DFT results

At the DFT-r2SCAN level, HfRu on AlGaN2(0001) shows an interface energy E$_{int}$ of 1.63 J m⁻². At the DFT-r2SCAN level, AlSb(001) with an YNi$_3$ overlayer shows an interface energy E$_{int}$ of 0.19 J m⁻². At the r2SCAN+rVV10 shifted to the HSE06 gap level, monoclinic Tl$_2$BaThS$_4$ (space group No. 10) shows a long-wavelength refractive index of 2.52, an ε$_∞$ of 6.33, a n(589 nm) of 2.72, a long-wavelength Δn of 0.089, a birefringence Δn at 589 nm of 0.136 and a direct-transition absorption onset at α = 1 × 10⁴ cm⁻¹ of 2.65 eV. According to r2SCAN+D4, B2 TlCl has a mean atomic volume of 28.1 Å3/atom. In experiments on TlCl (Pm-3m), the volume is 29.68 Å³/atom (diffraction). At the HISS level, trigonal PbRu$_2$S$_6$ (space group No. 162) shows a mean atomic volume of 18.3 Å3/atom. At the DFT-r2SCAN level, trigonal La$_6$NiGe$_2$S$_{14}$ (space group No. 143) (at a temperature of 600 K) shows a 3rd-order/2nd-order force ratio in percent for thermal displacements with classical statistics of 24, a 4ph percentage of the scattering rate of heat-carrying modes of 7 and a percentage contribution of tunneling to thermal conductivity of 28. According to DFT-r2SCAN, Sc2NiPdGa4 (space group Amm2) has a DOS at E$_F$ of 0.39 per eV per atom. At the DFT-r2SCAN level, SmPdTl (space group P-62m) shows a T$_c$ (μ* = 0.10, no 4f moments) of 1.1 K and a T$_c$ (μ* = 0.16, no 4f moments) of 0.33 K. At the DFT-r2SCAN level, monoclinic V$_3$MoRu (space group No. 12) shows an ε$_1$ at 633 nm of 2.2 and an imaginary part of the dielectric function at 633 nm of 34. At the r2SCAN+rVV10 level, SmBr3 (space group Cmcm) shows an incompressibility of 26 GPa. According to r2SCAN+rVV10, tetragonal Rb$_3$Hg$_2$Br$_5$Cl$_2$ (space group No. 139) has a CBM effective mass of 0.37 mₑ. According to r2SCAN+rVV10, rhombohedral Mn$_3$PSe$_8$ (space group No. 166) has a 1D u$_{rms}$(Mn) at 298 K of 0.096 Å, a 1D u$_{rms}$(P) at 298 K of 0.099 Å and a 1D u$_{rms}$(Se) at 298 K of 0.101 Å. At the r2SCAN+rVV10 level, melt-quenched amorphous B$_{45}$N$_{45}$H$_{10}$ (density 2.559 g/cm³) (remark: a learned potential made the glass) shows an optical relative permittivity ε$_{opt}$ of 4.48 and an ε$_{static}$ of 7.45. At the r2SCAN + SOC level, monoclinic Ag$_2$HgGeTe$_3$S (space group No. 8) (remark: The undoped crystal's own electrons and holes change the coefficient by 10 μV/K or more up to 10¹⁹ per cm³ at 600 K and up to 10²⁰ at 900 K, and the second set's often at heavier doping and lower temperature too. Those values, of which some even have their sign reversed, hang on the gap, and on giving electrons and holes the same relaxation time. r2SCAN usually makes a gap too narrow. HSE06 gives these bands a gap of 0.62 eV) shows a S (undoped, 300 K) of -172 μV/K, a S (undoped, 600 K) of -157 μV/K and a S (undoped, 900 K) of -138 μV/K. According to MS0, orthorhombic In$_3$GaAl$_2$Sb$_6$ (space group No. 21) has a direction-averaged hole mass m$_h$ (harmonic mean) of 0.076 mₑ. At the DFT-r2SCAN level, Cu7Pb (space group Fm-3m) shows a mean atomic volume of 13.3 Å3/atom. At the r2SCAN+U level, trigonal Mg$_4$VO$_5$ (space group No. 164) (temperature: 300) (remark: without scattering by spins) shows an average lattice thermal conductivity of the isotopically pure crystal at 300 K (BTE, r2SCAN+U) of 29.38 W m-1 K-1. At the DFT-r2SCAN level, tetragonal La$_2$RhPd$_3$Al$_4$ (space group No. 115) shows a rigidity modulus of 20.8 GPa, an elastic modulus (E) of 58.5 GPa, a transverse contraction ratio of 0.41, a mass per unit volume of 6.91 g/cm³, an inverse volume compressibility of 105 GPa and a universal anisotropy index A^U of 3.1. According to DFT-r2SCAN, hexagonal Sc$_2$Ni$_3$Si (space group No. 194) has an electric field gradient (EFG) V$_{zz}$ at scandium nuclei of -0.04 ×10²¹ V/m², an electric field gradient (EFG) V$_{zz}$ at nickel nuclei of -1.50 ×10²¹ V/m², a Ni-site field-gradient asymmetry parameter of 0.56, a magnitude of the Ni quadrupole coupling constant of 5.89 MHz, a max. NQR freq. (Ni) of 3.10 MHz and an electric field gradient (EFG) V$_{zz}$ at silicon nuclei of -0.57 ×10²¹ V/m². According to a study of an altermagnet's splitting in HSE06 (with r2SCAN's k-mesh correction), monoclinic Au$_2$ScCrS$_4$ (space group No. 15) (remark: from a coarse k-mesh) has a mean altermagnetic spin-splitting energy calculated with the HSE06 hybrid functional of 0.027 eV. According to r2SCAN+rVV10, rhombohedral La$_8$GeSe$_4$S$_3$ (space group No. 166) has an average interband ε₂ between 800 and 2500 nm of 11. At the r2SCAN+rVV10 level, a VN(100) (Fm$\bar{3}$m)/BAs(110) (F$\bar{4}$3m) junction shows a shortest interatomic distance across the interface of 2.37 Å and a dipole-induced potential shift at the interface of -1.50 eV. According to r2SCAN+rVV10, monoclinic ordered Mg$_{0.4}$Cd$_{0.6}$S (space group No. 12) has a magnetic moment per atom of 0.00 μB per atom. At the DFT-HSE06 level, the (100) surface of BaLaS2F (space group P4/nmm) (4.2 Å film) shows a calculated lowest direct bandgap of 3.379 eV. At the r2SCAN+rVV10 level, Ca3Rh (space group Cmcm) shows a DOS at E$_F$ of 0.60 per eV per atom. According to r2SCAN+rVV10, tetragonal Ra$_2$ThS$_6$ (space group No. 137) has a ΔE$_f$ of -1.90 eV per atom. At the DFT-PBEsol level, $\mathrm{Se_{S}}$ (q = 0) (site 2 of 5) in a sheet of Hf$_2$TiS$_5$Se (supercell of 27 atoms) shows an EA of 5.47 eV. At the DFT-r2SCAN level, hexagonal Ti$_4$GaC$_3$ (space group No. 194) shows an incompressibility of 187 GPa. At the DFT-r2SCAN level, tetragonal Mn$_4$HgO$_5$ (space group No. 87) (nonmagnetic calculation) shows a DOS within ~0.4 eV of E$_F$ of 1.238 states/eV per atom and an energy difference ΔE with respect to the ferromagnetically initialised state of 2709 meV per Mn atom. At the RPBE level, CuB2O4 (space group I-42d) shows a unit cell dimension a of 11.693 Å and a lattice parameter c of 5.749 Å. In experiments on it, a = 11.497, c = 5.629 Å (single crystal, 298 K, single-crystal X-ray diffraction). According to DFT-r2SCAN, monoclinic Ag$_2$Ga$_2$Se$_3$S (space group No. 5) (remark: signs depend on the cell's orientation) has a bare electronic contribution to r$_{12}$ of 2.16 pm/V, a bare electronic contribution to r$_{32}$ of -1.62 pm/V, a bare electronic contribution to r$_{43}$ of -1.60 pm/V, a bare electronic contribution to r$_{61}$ of 2.08 pm/V, a bare electronic contribution to r$_{63}$ of -1.71 pm/V and a bare electronic contribution to r$_{52}$ of -1.72 pm/V. At the PBEsol, with HSE06's band energies level, thiogallate-type CdAl$_2$Se$_4$ shows an acoustic scattering fraction of the p-type resistivity ρ$_{ac}$/ρ (nearest 5%) of 10 %, a hole transport relaxation time τ$_h$ of 11 fs, a μ$_h$ along c (tetragonal, trigonal or hexagonal) of 15 cm2/V·s, a full-matrix-element hole mobility along the axis where it is largest of 15 cm2/V·s, an absolute value of the Seebeck coefficient S at p = 10¹⁸ cm⁻³ (p-type, same model) of 550 μV/K and a hole density-of-states effective mass (HSE06 bands) of 1.46 mₑ.